{"formula": "cubic CaSiO3 perovskite", "sg": "Pm-3m", "xc": "DFT-LDA", "lowest optical phonon frequency at Γ (imaginary shown as negative) [cm⁻¹]": 225.3, "one-third of the trace of the high-frequency dielectric tensor": 3.818, "mean long-wavelength refractive index": 1.954, "n_e − n_o": 0.000, "measured": "CaSiO3 (wollastonite, P-1): refractive index = 1.632 (at 589 nm, single listed value); CaSiO3 (wollastonite, triclinic, P-1): size of the birefringence = 0.014 (at 589 nm, natural mineral)"}
{"formula": "BaSr3Bi4O12", "sg": "P1", "xc": "r2SCAN meta-GGA", "ΔH_f [eV per atom]": -1.99}
{"formula": "Pb2ZrTiO6", "sg": "R3m", "xc": "GW (G0W0 from r²SCAN)", "computed lowest direct bandgap [eV]": 4.20}
{"formula": "Yb2CoFeO6", "sg": "C2/m", "xc": "r²SCAN+U shifted to the HSE06 gap", "direct absorption onset at α = 1 μm⁻¹ [eV]": 3.39, "computed absorption threshold measured from the band-gap energy [eV]": 0.58, "direct absorption onset at α = 10 μm⁻¹ [eV]": 3.45, "α_dir(589 nm) [per μm]": 0.00, "ideal solar conversion efficiency of a 0.5 micron thick PV cell without phonon-assisted absorption [%]": 1.4}
{"formula": "B6P", "sg": "R-3m", "xc": "GW (G0W0 from r²SCAN)", "computed lowest direct bandgap [eV]": 3.63, "renormalisation factor Z at the valence-band maximum": 0.80, "QP weight at the CBM": 0.81}
{"formula": "baddeleyite-type TiO2", "sg": "P21/c", "case": "Cl on O's site, site 4e at 0.44 0.18 0.65", "xc": "HSE06 hybrid DFT", "remark": "further charges may be stable", "(0/+1) defect level above the top of the valence band [eV]": 3.30, "(0/+1) defect level below the bottom of the conduction band [eV]": 0.54}
{"formula": "SrLaAu10", "sg": "Pmmm", "xc": "r2SCAN meta-GGA", "interband imaginary permittivity ε″ at 0.5 eV": 78, "interband imaginary permittivity ε″ at 0.75 eV": 43, "interband imaginary permittivity ε″ at 1 eV": 21, "interband imaginary permittivity ε″ at 1.25 eV": 14, "interband imaginary permittivity ε″ at 1.5 eV": 12, "interband imaginary permittivity ε″ at 2 eV": 10}
{"formula": "Ge5Te6", "sg": "C2/m", "xc": "r²SCAN+rVV10", "450 nm reflectance [%]": 67, "550 nm reflectance [%]": 66, "633 nm reflectance [%]": 66, "650 nm reflectance [%]": 66}
{"formula": "In2Te", "sg": "Fmm2", "xc": "r2SCAN meta-GGA", "cell volume per atom [Å3/atom]": 32.8}
{"formula": "ScInSb2", "sg": "C222_1", "xc": "r²SCAN+rVV10", "cell volume per atom [Å3/atom]": 25.1}
{"formula": "SbN9", "sg": "R-3", "xc": "rVV10", "lowest optical phonon frequency at Γ (imaginary shown as negative) [cm⁻¹]": 60.88}
{"formula": "ferroelectric LiTaO3", "sg": "R3c", "case": "(0001) plane strained biaxially by +1.5%", "xc": "PET-OMat-S+D3(BJ) (machine-learned potential)", "cell volume per atom [Å3/atom]": 10.8, "measured": "unstrained LiTaO3 (R3c): volume = 10.56 Å³/atom (diffraction)"}
{"formula": "C22H20CuN4O6", "sg": "P-1", "case": "(001) face, terminated by H (out of CH), with O, H, CN (out of C2N), C, H, C, C (out of C2N), H, C (out of CH) and H beneath", "xc": "r²SCAN+rVV10", "Cu magnetic moment (topmost sites, within atomic spheres) [Bohr magnetons]": 0.64}
{"formula": "La3Co2Zn2", "sg": "C2/m", "case": "(100) face, Zn-terminated, with La beneath and, on the other side, La-terminated, with Co beneath", "xc": "r2SCAN meta-GGA", "mean surface excess energy per unit area [J m-2]": 1.04, "average of the principal surface stresses (mean of both faces, tension positive) [N/m]": 0.4}
{"formula": "La4As3", "sg": "R-3m", "xc": "r²SCAN+rVV10", "ρ × λ (worst axis) [×10⁻¹⁶ Ω m²]": 84.8}
{"formula": "Cd4SeTe3", "sg": "P3m1", "xc": "DFT (PBEsol)", "stiffness matrix element C33 [GPa]": 72.08, "stiffness matrix element C44 [GPa]": 11.64, "Hill-averaged Poisson ratio": 0.355, "polycrystalline longitudinal sound velocity [km s⁻¹]": 3.260, "transverse sound velocity v_t of the polycrystalline aggregate [km s⁻¹]": 1.544, "Θ_D (elastic) [K]": 161.7}
{"formula": "anti-CdCl2-type Cs2O", "case": "Cu_i", "xc": "r²SCAN+rVV10 with HSE06 band edges", "unpaired electron count at charge +3": 2, "unpaired electron count at charge +2": 1, "unpaired electron count at charge +1": 0.00}
{"formula": "ZrTa3Al2C2", "sg": "P3m1", "xc": "HISS", "computed bandgap energy [eV]": 0.00}
{"formula": "SiC", "case": "As migration by the vacancy mechanism, 3C, on Si's site, paired with a vacancy of Si, charge +1", "xc": "CCSD(T) embedded in RPA+", "remark": "In r2SCAN the search met a form with two or more host atoms on other elements' sites, 2.7 eV under the path's top; The program warned of excitonic_instability at the lowest form or on the highest hop, so an electronic state may not be the lowest; At the highest saddle the closed shell isn't the lowest electronic state; If the spin changes on the way, to 2 unpaired electrons, the barrier in r2SCAN could be as low as 5.59 eV; If the spin changes on the way, to 2 unpaired electrons, the barrier in HSE06 could be as low as 6.25 eV; The program warned of gap_may_close; The region's orbitals weren't clearly set apart from the rest in both structures, so the two regions may not be alike; The program warned of embedding_orbital_count_uncertain and gap_may_close; this method missed its lab check", "3D migration barrier [eV]": 6.73}
{"formula": "Rb3MoO3F3", "sg": "R3", "xc": "r2SCAN meta-GGA", "density-of-states mass of conduction electrons [m_0]": 3.8, "effective density of states in the conduction band at 300 K [cm^-3]": 1.8e+20, "energy distance from the lowest conduction band to the next [eV]": 0.23, "DOS effective mass m*_DOS (holes) [m_0]": 36, "effective valence band density of states (300 K) [cm^-3]": 5.5e+21, "energy separation ΔE to the next valence band [eV]": 0.14}
{"formula": "BaZnSn", "sg": "P6_3/mmc", "xc": "r²SCAN + spin-orbit coupling", "remark": "The undoped crystal's own electrons and holes change the coefficient by 10 μV/K or more up to 10²⁰ per cm³ at 300 K, up to 10²⁰ at 600 K and up to 10²¹ at 900 K, and the second set's often at heavier doping and lower temperature too. Those values, of which some even have their sign reversed, hang on the overlap, and on giving electrons and holes the same relaxation time. r2SCAN can close a real gap", "thermoelectric power of the undoped crystal parallel to the a axis at 300 K [uV/K]": -2, "thermoelectric power of the undoped crystal parallel to the a axis at 600 K [uV/K]": -2, "thermoelectric power of the undoped crystal parallel to the a axis at 900 K [uV/K]": 0, "thermoelectric power of the undoped crystal parallel to the c axis at 300 K [uV/K]": -38, "thermoelectric power of the undoped crystal parallel to the c axis at 600 K [uV/K]": -66, "thermoelectric power of the undoped crystal parallel to the c axis at 900 K [uV/K]": -86}
{"formula": "AlTa3C4", "sg": "C2/m", "xc": "r2SCAN meta-GGA", "cell volume per atom [Å3/atom]": 10.8}
{"formula": "NbW8", "sg": "I4/mmm", "xc": "PET-OMat-S (machine-learned potential)", "ΔH_f [eV per atom]": -0.03}
{"formula": "Hf3Mn2Si3", "sg": "Cmcm", "xc": "r2SCAN meta-GGA", "elastic constant C44 [GPa]": 93.6, "elastic constant C55 [GPa]": 120, "elastic constant C66 [GPa]": 123}
{"formula": "KTl2PaS4", "sg": "P2/m", "xc": "r²SCAN+rVV10", "computed bandgap energy [eV]": 0.97}
{"formula": "L12 PtCu3", "case": "[110] axis strained by +3%, remaining dimensions unchanged", "xc": "r2SCAN meta-GGA", "density of electronic states g(E) within roughly 0.2 eV on either side of the Fermi level [states/eV per atom]": 0.435, "Fermi velocity averaged over the Fermi surface [10⁵ m/s]": 6.038, "energy relative to the unstrained structure [meV per atom]": 9.310, "uniaxial stress (tension positive) [GPa]": 7.591}
{"formula": "Y5Ga4", "sg": "C2/m", "xc": "r2SCAN meta-GGA", "ρ × λ (worst axis) [×10⁻¹⁶ Ω m²]": 37.7, "spin polarization of the current [%]": 37}
{"formula": "Ca2Ir4CuGe3", "sg": "P-4m2", "xc": "r2SCAN meta-GGA", "Ge 4p orbital occupancy per atom": 3.0, "Ge 4p-band center vs. E_F (occupied states) [eV]": -4.16}
{"formula": "NaNbO2", "sg": "P63/mmc", "xc": "r2SCAN meta-GGA", "distance between the nearest niobium and oxygen atoms [Å]": 2.15, "distance between the nearest sodium and oxygen atoms [Å]": 2.32}
{"formula": "Ti4MnBi2", "sg": "I4/mcm", "case": "(210) face", "xc": "r2SCAN meta-GGA", "E_surf [J m-2]": 1.25}
{"formula": "TbScSe2", "sg": "C2/m", "xc": "r2SCAN meta-GGA", "D_calc [g/cm3]": 6.77, "signed distance to the hull of all other phases (positive above) [meV per atom]": 33, "electronic DOS g(E_F) [per eV per atom]": 0.53}
{"formula": "Fm-3m HfO2(110) on F-43m GaSb(110)", "xc": "r²SCAN+rVV10 with HSE06 band edges", "valence-band edge of the film above that of the substrate [eV]": -3.57, "conduction-band edge of the film above that of the substrate [eV]": 1.25}